Computed values

EAM (force field) predicts that Co3PtCu2 in Amm2 has a G_Hill of 55.99 GPa, an E_Hill of 151.6 GPa, a Poisson's ratio (Hill) of 0.353, a polycrystalline longitudinal sound velocity of 4.562 km/s, a transverse elastic wave velocity in the polycrystal of 2.172 km/s and an elastic-constant Debye temperature TD of 321.0 K.

r2SCAN predicts that SrNbVO6 in P3 has a Nb 4d orbital occupancy per atom of 2.5, a VBM-referenced center of mass of the occupied Nb 4d partial DOS of -3.02 eV, a V 3d orbital occupancy per atom of 2.9, a VBM-referenced center of mass of the occupied V 3d partial DOS of -3.14 eV, an O 2p orbital occupancy per atom of 4.9 and a VBM-referenced center of mass of the occupied O 2p partial DOS of -1.80 eV.

r2SCAN gives O6SY2 in C2/c (600 K) an a-axis lattice thermal conductivity of 1.7 W m-1 K-1, a κL along b of 3.0 W m-1 K-1 and a lattice thermal conductivity along the c axis of 2.7 W m-1 K-1.

SevenNet-0 (machine-learned potential) gives Ag2Cu2Ru3 in I4mm a lowest ω_opt(Γ) (< 0 if imaginary) of 43.18 1/cm.

HSE06 predicts that GeLiNdO4 in Pbcn (remark: 4f levels left out) has a computed electronic band gap of 6.10 eV.

r2SCAN+rVV10 with HSE06 band edges gives SrV2O6(100) with a Cr2AlC(0001) overlayer (remark: this method failed a lab check: a barrier's change between two metals on one substrate) an n-type SBH of 0.50 eV and a p-type SBH of 3.71 eV.

r2SCAN gives K2O3Pb in Pnma a mean Bader atomic volume of potassium of 20.0 Å^3, a mean Bader atomic volume of lead of 17.3 Å^3 and a mean Bader atomic volume of oxygen of 17.7 Å^3.

r2SCAN predicts that InO4Ta in Cmmm has a lowest ω_opt(Γ) (< 0 if imaginary) of 26.42 1/cm.

r2SCAN0 predicts that Fe2OsP8Ru in C2/m (+2% strain along [001], no Poisson relaxation) has a computed electronic band gap of 2.41 eV.

r2SCAN gives Al3Ni2Rh in P4/mmm a bulk modulus K of 189 GPa.

r2SCAN+rVV10 shifted to the HSE06 gap predicts that Cs5F3H2 in C2/m has a long-wavelength refractive index of 1.60, an ion-clamped dielectric constant of 2.56, a n(589 nm) of 1.63, a birefringence Δn at long wavelengths of 0.007, a birefringence at a wavelength of 589 nm of 0.009 and a reciprocal dispersive power of 30.

HSE06 gives Fe on Cd's site in CdBe2Se3 in Fdd2 a (1+/0) thermodynamic transition level above the valence band edge of 0.20 eV, a (1+/0) thermodynamic transition level below the conduction band edge of 3.14 eV, a (0/1-) thermodynamic transition level above the valence band edge of 2.76 eV and a (0/1-) thermodynamic transition level below the conduction band edge of 0.58 eV.

PBEsol+DMFT predicts that CrIr5Sc6 in Immm (P = 1.5 GPa) has a maximum PM-phase persistent d-shell moment of 3.717 μ_B and a largest instantaneous d-electron local moment of 3.896 μ_B.

HSE06 gives Ba3Cu2Er2O10Pt in C2/m an ion-clamped dielectric constant of 4.35, an index of refraction of 2.09, a linear birefringence of 0.159, a sub-bandgap reflectance of 0.124 and an electronic contribution to the polarizability of 32.1 Å³ per formula unit.

r2SCAN+rVV10 predicts that substitutional Ir on the Te site (6-fold site) in O9Te4 in R-3 (1 in every 16 substituted) has a cell length a of 9.333 angstrom, a unit cell dimension c of 14.37 angstrom, a ⟨d⟩ from the doped site to its 6 NNs of 1.922 angstrom and a lattice volume change on a per-atom basis of -0.529 %.

r2SCAN predicts that Ga on Zn's site next to Sn on Ga's site in InGaZnO4 in P2/m (an ordered alloy) has an association energy (isolated defects minus complex) for Ga(Zn)^1+ + Sn(Ga)^1+ ⇌ (Ga(Zn)–Sn(Ga))^2+ of -0.36 eV.

HSE06 + spin-orbit coupling predicts that holes in Cs3(B12H12)Br in R-3m has a peak relaxation-time-normalized power factor at 300 K of 14 ×10¹⁰ W/(m K² s), a peak relaxation-time-normalized power factor at 600 K of 18 ×10¹⁰ W/(m K² s) and a peak relaxation-time-normalized power factor at 900 K of 18 ×10¹⁰ W/(m K² s).

r2SCAN gives Ni6RhW in I4/mmm a bulk modulus K of 238 GPa.

PET-OMat-S (machine-learned potential) gives Au8Ni in I4/mmm (-2% [100] uniaxial strain) a cell volume per atom of 17.1 Å3/atom.

r2SCAN gives Mg2N2Zn in I4/mmm (remark: without LO-TO splitting) a highest optical phonon frequency at Γ of 738 1/cm.

r2SCAN predicts that Ag5TlY6(010) surface in Cmmm has an E_surf of 1.04 J m⁻².

r2SCAN gives AsCdKO4 in R-3 a cell volume per atom of 17.0 Å3/atom.

r2SCAN+U predicts that MnO4W in P2/c has a maximum local moment m_max of 4.18 μ_B, a saturation magnetisation μ_0M_s of 0.00 T and an energetic preference for ferromagnetism over the lowest-lying alternative ordering of -6 meV per magnetic atom. Experiment gives MnO4W (P2/c) an ordered moment of 4.6 μB (for Mn, at a low temperature, by neutron powder diffraction, on a polycrystal).

r2SCAN predicts that Al2La2Zn15 in R-3m has a Drude plasma frequency of 4.01 eV, a √⟨v_F²⟩ of 7.14 ×10⁵ m/s, a bulk resistivity × electron mean free path of 23.3 ×10⁻¹⁶ Ω m², a smallest intraband plasma frequency of 3.79 eV, an ωp,max of 4.40 eV and a resistivity × MFP along the best axis of 20.3 ×10⁻¹⁶ Ω m².